Simulation summary

| Crystal | Symmetry | Case | Functional | Remark | Result | observed |
|---|---|---|---|---|---|---|
| film of δ-NbN(100) on cubic YP(100) | - | - | r2SCAN+rVV10 | - | work of interfacial separation 1.35 J/m^2; shortest nearest-neighbour distance across the interface 2.44 Å; ΔΦ (film relative to the substrate) -0.979 eV | - |
| hexagonal Al3 Co1 Ge2 Y3 | P-62m | - | r²SCAN | - | nearest-neighbour bond length d(Co–Al) 2.60 Å; nearest-neighbour bond length d(Al–Ge) 2.76 Å; nearest-neighbour bond length d(Y–Co) 2.78 Å | - |
| tetragonal Ca1 Cu1 Mg1 Si2 | I-4m2 | - | HSE06 | - | second-order elastic constant C33 157.2 GPa; second-order elastic constant C44 57.95 GPa; νH 0.214; longitudinal wave speed cL in a polycrystal 6.424 km/s; shear sound speed (polycrystalline) 3.877 km/s; Debye temperature from elastic constants 481.4 K | - |
| Sr4Ti3IrO12 | P4/m | - | r²SCAN | - | Sr RMS displacement per axis at 298 K 0.081 Å; Ti RMS displacement per axis at 298 K 0.062 Å; Ir RMS displacement per axis at 298 K 0.045 Å; O RMS displacement per axis at 298 K 0.087 Å | - |
| cubic magnesium phosphide | - | phosphorus monovacancy (VP), site at 0 0 0, multiplicity 8, Wyckoff letter a | r2SCAN with HSE06 band edges | - | ZPL of the conduction-band-to-defect transition (initial charge state +2) 1.52 eV; relaxation energy for electron capture in charge state +2 0.51 eV; average phonon energy for electron capture in charge state +2 26 meV; lower bound on the Huang–Rhys factor S for electron capture in charge state +2 19.5; classical electron capture barrier ΔEb (initial charge +2) 0.49 eV; Eem (radiative e⁻ capture, initial charge +2) 1.01 eV | - |
| La2Ir3Al | R-3m | - | r²SCAN | - | magnitude of the Al quadrupole coupling constant 8.35 MHz; highest-frequency Al NQR line 2.51 MHz | - |
| I4/mmm Pt2Si(100) on I4/mmm Ba2ZnN2(001) | - | - | r2SCAN+rVV10 | this method failed a lab check: work of separation | work of interfacial separation 1.14 J/m^2 | - |
| monoclinic silica | C2 | biaxially strained by -2.4% in the (010) plane, cell otherwise fixed | HISS | without LO-TO splitting | highest Γ-point phonon frequency 1272 cm^-1 | unstrained SiO2 (rutile (stishovite), P42/mnm): highest zone-centre phonon = 967 cm⁻¹ (Raman scattering) |